Simulation summary

Crystal & Symmetry & Method & Volume [Å³/atom] & experiment \\
\hline
tetragonal BaPdCuSn₂ & I4̄m2, no. 119 & r2SCAN & 24.6 & - \\
orthorhombic Ti₂Si₂O₇ & Fdd2, no. 43 & r2SCAN+U & 11.0 & - \\
trigonal Al₃As₂Bi & P3m1, no. 156 & LDA & 25.0 & - \\
orthorhombic Zn₂CrSe₃ & Imm2, no. 44 & r2SCAN & 23.3 & - \\
rhombohedral Hg₃ZnSe₃Te & R3m, no. 160 & Stillinger-Weber (force field) & 28.1 & - \\
TiW2Ni & P4/nmm & r2SCAN & 14.6 & - \\
SrO2 & Pa-3 & r2SCAN+D3(BJ) & 15.7 & SrO2 (I4/mmm): volume = 13.76 Å³/atom (diffraction) \\
BiNb6Te8 & P-3 & r2SCAN & 24.5 & - \\
cubic ScMoF₆ & Fm3̄m, no. 225 & r2SCAN & 16.7 & - \\
Mg4ZnCd3Te8 & C2 & PBEsol & 33.0 & - \\
triclinic AgMnTe₂ & P1, no. 1 & r2SCAN+rVV10 & 26.7 & - \\
tetragonal MgZr₃N₄ & I4/mmm, no. 139 & OFR2 & 11.6 & - \\
LiScPdGe & P4/nmm & r2SCAN & 16.7 & - \\
orthorhombic MgHg₃STe₃ & Pmm2, no. 25 & PET-OMAD-S (machine-learned potential) & 31.3 & - \\
orthorhombic ZrNb₂Ru₅B₂ & Cmmm, no. 65 & r2SCAN & 13.5 & - \\
Ba2Ni2Ag & P-3m1 & r2SCAN & 31.2 & - \\